Calculated properties

Q: What does r2SCAN+U give for NiTcO3 (R3c)?
A: The calculated electronic band gap is 1.6 eV.

Q: What does r2SCAN+rVV10 give for thoreaulite (SnTa2O6)?
A: The calculated electronic band gap is 2.4 eV.

Q: What does r2SCAN+rVV10 give for AlSe (R3m)?
A: The calculated electronic band gap is 1.5 eV.

Q: What does DFT-LDA give for ScInN2 (P4/mmm)?
A: The calculated electronic band gap is 0.6 eV.

Q: What does HSE06 with spin-orbit coupling give for TlCuS (P4/nmm)?
A: The calculated electronic band gap is 0.7 eV.

Q: What does HSE06 hybrid DFT give for Li3AuO (Pm-3m)?
A: The calculated electronic band gap is 1.1 eV.

Q: What does DD-r2SCANH give for B1 LiCl?
A: The calculated electronic band gap is 9.8 eV.
Experiment gives LiCl (Fm-3m) a band gap of 9.4 eV (rock salt, mostly low-temperature values).

Q: What does DD-r2SCANH with spin-orbit coupling give for KAsO3 (Pbcn)?
A: The calculated electronic band gap is 7.7 eV.

Task: estimate the r2SCAN meta-GGA result for Pb2STe (R-3m).
Answer: calculated electronic band gap 0.9 eV

Q: What does PBE+D3 give for the (10-10) wurtzite AlN surface (8.1 Å thick film)?
A: The calculated electronic band gap is 2.6 eV.
Measurements on bulk AlN (P63mc) find a band gap of 6.28 eV.

Task: estimate the r2SCAN meta-GGA result for shandite-type Ni3Sn2S2 (under uniaxial strain of -1.2% in the [0001] direction).
Answer: calculated electronic band gap 0.0 eV
Experiment gives unstrained Ni3Sn2S2 (R-3m) a band gap of 0 eV (metallic, no gap).

Q: What does PBEsol+U+D3(BJ)-ATM give for ordered Hf0.5Ti0.5S2 (P21/m)?
A: The calculated electronic band gap is 0.6 eV.

Task: estimate the GW (G0W0 from PBE) result for ZB GaAs (+3% equibiaxial strain in (111), other strain components zero) (remark: doubtful: the gap is so narrow that the bands may be crossed or inverted).
Answer: calculated electronic band gap 0.1 eV
Experiment gives unstrained GaAs (cubic, F-43m) a band gap of 1.42 eV (direct).

Task: estimate the GW (G0W0 from PBE) result for antifluorite Li2S (Fm-3m) (biaxially strained by +1.5% in the (110) plane).
Answer: calculated electronic band gap 4.9 eV

Q: What does HSE06 hybrid DFT give for InZrTaN4 (Ima2)?
A: The calculated electronic band gap is 1.8 eV.

Task: estimate the r2SCAN+D4 result for XeF4 (P21/c).
Answer: calculated electronic band gap 3.8 eV

Q: What does HSEsol give for FrKAu2Cl6 (I-4m2)?
A: The calculated electronic band gap is 1.5 eV.

Task: estimate the DFT (PBEsol) result for TiTaWCo9 (P3m1) (under uniaxial strain of -2.4% in the [0001] direction).
Answer: calculated electronic band gap 0.0 eV

Q: What does r2SCAN+rVV10 give for RbSiH3 (R3m)?
A: The calculated electronic band gap is 2.8 eV.

Q: What does r2SCAN+rVV10 give for MnFeTe2 (Pccm)?
A: The calculated electronic band gap is 0.5 eV.

Task: estimate the HSE06 hybrid DFT result for HgTh2N2Te2 (P-4m2).
Answer: calculated electronic band gap 1.4 eV

Task: estimate the GW (G0W0 from r2SCAN) result for CaBe2As2 (P-3m1).
Answer: calculated electronic band gap 1.7 eV

Task: estimate the HSE06 hybrid DFT result for NaBiF6 (Fm-3m).
Answer: calculated electronic band gap 5.3 eV

Q: What does r2SCAN meta-GGA give for CsAgCl2 (Cmce)?
A: The calculated electronic band gap is 3.0 eV.
Measurements on CsAgCl2 (Cmcm) find an optical gap of 4.38 eV (powder, indirect, microcrystals grown with NaCl additive (Na/Ag = 0.5), Tauc plot).